DFT results

- ZrIrCuIn [F-43m]: HSE03 compression modulus 163 GPa
- PtAl [P3m1]: r²SCAN V/N 15.2 Å³ per atom
- HfMn2Ga5 [I4/mmm]: r²SCAN (remark: the magnetic order is undecided) net magnetization 0.76 Bohr magnetons per atom
- Si, As_Si–P_Si center: HSE06 defect magnetic moment μ in the q = +2 state 0 Bohr magnetons, defect magnetic moment μ in the q = +1 state 1 Bohr magnetons, defect magnetic moment μ in the q = 0 state 0 Bohr magnetons
- La3Cu4Al4 [I-43m]: r²SCAN reflectivity at 450 nm 56 %, reflectivity at 550 nm 57 %, reflectivity at 633 nm 55 %, reflectivity at 650 nm 53 %
- C3H5KN4O3S [P2_1/c]: HSE06 theoretical minimum direct band gap 5.92 eV, theoretical fundamental gap including spin–orbit effects 5.92 eV
- KAg2PS4 [I-42m]: BLYP a-axis lattice constant 6.695 angstrom, unit cell dimension c 9.078 angstrom [experiment: a = 6.647, c = 8.169 Å (diffraction)]
- Cs3AuGe4 [Pmmn], -1% strain applied along the [010] axis: PBEsol electron band mass 0.90 m_0
- scheelite-type LiYMo2O8 [I-4]: r²SCAN with independent particles and HSE06's gap, where absorption reaches 1 per μm absorption onset (α = 1 μm⁻¹) 4.89 eV
- HfNbGe2 [R-3m]: PET-MAD-S 1.6 (machine-learned potential) compression modulus 139 GPa
- HgFeBrF4 [C2/m]: r²SCAN+U+rVV10 ΔH_f -1.84 eV/atom
- LaRuGeSi [P2_1/m]: LDA (remark: doubtful: it includes the strain energy of another functional's geometry) ΔH_f -0.85 eV/atom
- YSi(001) grown on BeO(10-10): r²SCAN+rVV10 (remark: this method failed a lab check: work of separation) work of interfacial separation 0.91 J/m²
- TiBr4 [Pa-3]: r²SCAN+D3 theoretical minimum direct band gap 2.99 eV
- La2Ru2In [C2/c]: r²SCAN CIELAB lightness L* 79, a* coordinate in CIELAB color space 0.00, b* (CIELAB color) 0.00, CIELAB chroma 0.00
- Ca2ZrSnO6 [Pm]: r²SCAN ΔH_f -2.96 eV/atom
- junction between GaAs and GaP0.75Sb0.25 (substrate: GaAs(001)): HSE06 + spin-orbit coupling barrier height for holes going from GaAs to GaP0.75Sb0.25 -0.074 eV, theoretical E_g(GaAs) 1.304 eV, theoretical E_g(GaP0.75Sb0.25) 1.469 eV
- AgFeO4 [P-1]: r²SCAN+U principal EFG component V_zz at the Ag site 8.17 ×10²¹ V/m², principal EFG component V_zz at the Fe site 5.77 ×10²¹ V/m², EFG asymmetry parameter η at the Fe site 0.47
- Zr4CBi2N [P-3m1]: r²SCAN Zr 4d partial density of states at the Fermi level per eV per Zr atom 0.63, C 2p partial density of states at the Fermi level per eV per C atom 0.086, Bi 6s partial density of states at the Fermi level per eV per Bi atom 0.016, Bi 6p partial density of states at the Fermi level per eV per Bi atom 0.43, N 2p partial density of states at the Fermi level per eV per N atom 0.065
- Cr2ReO6 [P4_2/mnm]: r²SCAN + spin-orbit coupling spin-only magnetisation 0.88 T
- Bi3Cu on amorphous ZrO2: r²SCAN with HSE06 band edges (remark: a learned potential made the glass; doubtful) hole Schottky barrier 3.54 eV
- CsTiSe3 [P-1]: HSE06 theoretical minimum direct band gap 1.65 eV, theoretical fundamental gap including spin–orbit effects 1.52 eV
- Mg2Rh5Si2Sb [P4/mbm]: r²SCAN ΔH_f -0.72 eV/atom
- Cu6FeGeS8 [F-43m]: HSE06 theoretical E_gap 0.00 eV
- Ba2Ti2Fe2As4O [I4/mmm]: r²SCAN Ba 5d partial density of states at the Fermi level per eV per Ba atom 0.12, Ti 3d partial density of states at the Fermi level per eV per Ti atom 1.35, Fe 3d partial density of states at the Fermi level per eV per Fe atom 0.25, As 4s partial density of states at the Fermi level per eV per As atom 0.010, As 4p partial density of states at the Fermi level per eV per As atom 0.12, O 2p partial density of states at the Fermi level per eV per O atom 0.063
- Y4Ga6Al7 [Im-3m]: r²SCAN DOS(E_F) 0.36 per eV per atom
- CoNi4Ru [C2/m]: r²SCAN + spin-orbit coupling spin-only magnetisation 1.11 T
- orthorhombic Bi2Se3 [Pnma], at 300 K: r²SCAN+rVV10 third-order force as a percentage of the second-order force for classical thermal displacements 20, percent of heat-carrying phonon scattering due to four-phonon processes 8, coherence contribution to lattice thermal conductivity in percent 18
- MgAu2In [Pmmn]: r²SCAN theoretical fundamental gap including spin–orbit effects 0.00 eV
- Sr2Pt3Sn [R-3m]: PBEsol V/N 20.8 Å³ per atom
- La2NiAu2 [C2/m]: r²SCAN unscreened Drude plasma energy 3.20 eV, minimum unscreened ħω_p over polarizations 2.69 eV, position of the lowest plasmon resonance 11.34 eV, Q_LSP (−ε′/ε″) at 633 nm 0.24, total solar absorptance of an opaque surface 40 %, visible light transmittance of a 10 nm film 29 %
- defect chalcopyrite ZnAl2Te4: r²SCAN and r²SCAN+rVV10 low-frequency dielectric constant 9.7